Formula	Symmetry	System	experimental value	Functional	Remark	Result
c-silicon	-	(Ga_Si–N_Si) defect complex	-	HSE06	-	binding energy (positive if they attract) (Ga_Si(-1) + N_Si(+1) → Ga_Si–N_Si(0)) 1.28 eV
LiSbF6	R-3	-	-	diffusion Monte Carlo on cohesion (with LDA's fixed nodes, against r²SCAN)	-	correction by diffusion Monte Carlo to the cohesive energy 0.06 eV per atom
Sn2GeSi2	R-3m	-	-	TM	-	volume 25.5 Å³ per atom
Bi₅FeTi₃O₁₅	Cm	-	-	r²SCAN+U shifted to the HSE06 gap	-	refractive index at 589 nm (nearly perpendicular to the bc plane) 2.39; refractive index at 589 nm (at 6° from c) 2.43; refractive index at 589 nm (along b) 2.46
dichloroquinacridone	P-1	-	volume = 10.15 Å³/atom (93 K, diffraction)	r²SCAN+rVV10	-	volume 9.8 Å³ per atom
TiCoPtGa	-	(100) film, about 10 Å thick, with In for the outermost Ga	-	HSE06	-	computed band gap 0.00 eV
amorphous Sb18As16Ga7Se59	-	-	-	r²SCAN with HSE06's shift	a learned potential made the glass; this method failed a lab check: Tauc gap, between like materials	computed Tauc gap 1.55 eV
FePt₂Rh	I-4m2	pressure: 4 GPa	-	PBEsol	-	volume 13.7 Å³ per atom
YScSe3	C2/m	Y vacancy, in the growth that favours it most	-	r²SCAN+rVV10 with HSE06 band edges	further charges may be stable	formation energy with Fermi level at valence band top (charge +1) 1.97 eV; formation energy with Fermi level at valence band top (charge -1) 2.68 eV; formation energy with Fermi level at valence band top (charge -3) 4.20 eV
C₂₈H₄₀O₂	P-1	-	-	r²SCAN+rVV10 shifted to the HSE06 gap	-	refractive index at long wavelengths 1.97; electronic permittivity 3.86; birefringence at long wavelengths 0.975; birefringence at 589 nm 5.230; onset of direct absorption at 1 per μm 2.10 eV
Pd14CuAs	Amm2	-	-	r2SCAN	-	volume 14.8 Å³ per atom
NH₄AgMoS₄	I-4	-	-	r²SCAN+rVV10	-	quadrupole coupling size (H) 0.210 MHz; highest NQR line (H) 0.159 MHz; field gradient Vzz (S) 4.00 ×10²¹ V/m²; field gradient's asymmetry (S) 0.98; quadrupole coupling size (S) 6.71 MHz; highest NQR line (S) 3.86 MHz
WMoCuAl₅	P4/mmm	point defect Mn_W, 1/4 substitution	-	PBEsol	-	density of states within about 0.4 eV of the Fermi level 0.216 states/eV per atom; spin polarisation near the Fermi level 6.03 %; net spin moment of the cell 1.219 μB; largest spin moment on one atom 1.626 μB
CdZnSi₂P₄	I-4	point defect Fe_Zn	-	r²SCAN with HSE06 band edges	-	emission width at 300 K (hole capture at charge -1) 0.22 eV
La₂AgGa₃Al₄	P-4m2	-	-	r2SCAN	-	electrons per atom (filled shells, La 5d) 2.2; band centre from the Fermi level (filled shells, La 5d) -2.46 eV; electrons per atom (filled shells, La 4f) 0.2; band centre from the Fermi level (filled shells, La 4f) -1.65 eV; electrons per atom (filled shells, Ag 4d) 9.7; band centre from the Fermi level (filled shells, Ag 4d) -5.78 eV
V₆Ga₂C	I4/mmm	(100) plane strained biaxially by -0.75%	-	r2SCAN	-	computed band gap 0.00 eV